Simulation summary

Crystal  Symmetry  Case  experiment  Functional  Result
CoPt2  I4/mmm, No. 139  -  -  PBEsol  electron phonon coupling lambda (carriers by spin, minority) 0.58; transport electron phonon coupling (carriers by spin, minority) 0.61
ordered ZnS0.5Te0.5  R3m, No. 160  -  -  PET-OMAD-S (machine-learned potential)  volume 23.5 Å³ per atom
BaW2O6(TeO3)  Pnma, No. 62  -  -  r2SCAN  computed band gap 3.35 eV
Li3GaN2  Ia-3  -3% biaxial strain in the (110) plane  unstrained Li3GaN2 (Ia-3): volume 9.20 Å³/atom (diffraction)  PBEsol  volume 8.7 Å³ per atom
high-pressure clinoenstatite (MgSiO3)  C2/c, No. 15  silicon interstitial  -  r2SCAN with HSE06 band edges  transition level above valence band (0/-1) 5.05 eV; transition level below conduction band (0/-1) 1.58 eV; transition level above valence band (-1/-2) 6.01 eV; transition level below conduction band (-1/-2) 0.63 eV
Mo2CoIr5  Amm2  -  -  r2SCAN  mean Bader charge (Mo) 1.15 e; mean Bader charge (Co) 0.29 e; mean Bader charge (Ir) -0.52 e
Hg3Se2Te  C222, No. 21  -  -  PBEsol  lowest optical phonon at the zone centre (negative if imaginary) 17.06 cm⁻¹; mean lattice thermal conductivity at 300 K 0.741 W/(m K); mean lattice thermal conductivity at 300 K with a single isotope of each element 0.742 W/(m K)
Sc4Pt5In  P4/mmm  (001) surface, ending in half a plane of In over Pt  -  r2SCAN  outer atoms move out from slab middle (In) -0.21 Å
CaTa2Rh3  P4/mmm, No. 123  -  -  r2SCAN  computed band gap 0.00 eV
SnC  R3m, No. 160  -  -  r2SCAN  volume 16.1 Å³ per atom
BSeCl  Amm2, No. 38  -1% [010] uniaxial strain  -  r2SCAN+D3(BJ)  lowest optical phonon at the zone centre (negative if imaginary) 71.21 cm⁻¹
Hf3GeO8  P-43m, No. 215  hafnium interstitial  -  r2SCAN with HSE06 band edges  unpaired electrons (charge +4) 0.00; unpaired electrons (charge +3) 1; unpaired electrons (charge +2) 0.00; unpaired electrons (charge 0) 0.00; unpaired electrons (charge -2) 0.00; unpaired electrons (charge -3) 1